First-principles data

## Cr2OTeCl2 (space group Pmmn, No. 59), external pressure of 1 GPa
rVV10 results
volume: 19.9 Å³/atom

## Ba2Sr6PdAu (space group Fm-3m)
r2SCAN results
volume: 47.8 Å³/atom

## CaIr2 (space group P63/mmc)
r2SCAN results
volume: 17.7 Å³/atom

## K2Ba2NpO6 (space group C2/m, No. 12)
r²SCAN+U results
volume: 21.2 Å³/atom

## Mg2Be2ZnTe5 (space group R3m)
PBEsol results
volume: 22.3 Å³/atom

## NaCaAs (space group Pnma, No. 62)
r2SCAN results
volume: 24.4 Å³/atom

## VMoNbC3 (space group Imm2, No. 44)
PET-OMat-S (machine-learned potential) results
volume: 10.3 Å³/atom

## AgCu2PS4 (space group Pmn2_1, No. 31)
BEEF-vdW results
volume: 19.4 Å³/atom

## C15H8F3NO2 (space group Cc, No. 9)
r²SCAN+rVV10 results
volume: 10.1 Å³/atom

## LaMgZn2Al2 (space group P-3m1)
WC results
volume: 20.0 Å³/atom

## MgAg6Al (space group P-6m2, No. 187)
r2SCAN results
volume: 17.0 Å³/atom

## Rb2PoI6 (space group I4/m, No. 87)
HSE06 results
volume: 47.3 Å³/atom

## LiZrCoGe (space group F-43m, No. 216)
r2SCAN results
volume: 13.6 Å³/atom

## ScPdAu (space group I4mm)
PBEsol results
volume: 17.1 Å³/atom

## CsKRhF6 (space group P3m1)
SevenNet-0 (machine-learned potential) results
remark: doubtful: it relaxed to a cell whose proportions differ from the given one's by over 8%
volume: 19.0 Å³/atom

## Ir2SiO7 (space group P2, No. 3)
r²SCAN+rVV10 results
volume: 11.8 Å³/atom

## TaWC (space group P31m, No. 157)
r2SCAN results
volume: 13.1 Å³/atom

## C9H7FO4 (space group P-1, No. 2)
r²SCAN+rVV10 results
volume: 9.4 Å³/atom
lab value: volume = 10.56 Å³/atom (296 K, diffraction)

## PaV3O6 (space group R3, No. 146)
r²SCAN+U results
volume: 11.7 Å³/atom

## ZrV4Hf (space group F-43m)
GAM results
volume: 16.7 Å³/atom

## Sc2ZrCo2 (space group P4/mbm)
r2SCAN results
volume: 18.0 Å³/atom

## TiNbZrS3Se3 (space group R3, No. 146)
rev-vdW-DF2 results
volume: 21.3 Å³/atom

## K3AlSb2 (space group Ibam)
r²SCAN+rVV10 results
volume: 36.9 Å³/atom

## Zr2TeSeS2 (space group Pm), 1 + 1 superlattice
vdW-DF3-opt1 results
volume: 25.0 Å³/atom

## Y4GePTe2 (space group P2/m, No. 10)
HSE06 results
volume: 26.5 Å³/atom

## MoCoSi (space group Pnma, No. 62)
r2SCAN results
volume: 12.4 Å³/atom

## ordered BaGa0.5Al0.5 (space group R3m, No. 160)
rVV10 results
volume: 39.5 Å³/atom

## PSF3 (space group Pmn2_1, No. 31)
rev-vdW-DF2 results
volume: 19.1 Å³/atom

## IrVTe4 (space group Cm, No. 8)
r²SCAN+rVV10 results
volume: 25.2 Å³/atom

## Y2FePt4Ge3 (space group P-4m2)
r2SCAN results
volume: 18.1 Å³/atom

## ZrCu6Ga6 (space group Immm, No. 71)
r2SCAN results
volume: 13.9 Å³/atom

## Mg2HfZrSb4 (space group P2/m)
PBEsol results
volume: 24.9 Å³/atom